Computed values

At the r2SCAN+rVV10 level, a neutral Tl vacancy defect (Vac_Tl) in BrF2GeTl (No. 2) (30-atom cell) shows a total magnetization of the cell of 1 μ_B and a highest spin magnetic moment among all atomic sites of 0.186 μ_B. Experimentally, FeOCl (Pmmn) has a bulk modulus of 45 GPa (FeOCl type, 6 K, XRD equation of state). According to r2SCAN+U+rVV10, iron oxychloride (FeOCl) (No. 59) has a compression modulus of 44 GPa. According to r2SCAN+rVV10, S8Tl4UY3 (No. 166) has an E above hull of 19 meV per atom, an energy of cohesion of 4.94 eV/atom and a density ρ of 6.27 g/cm^3. At the r2SCAN level, Ga2MgSc (No. 123) shows an average volume per atom of 17.9 Å³ per atom.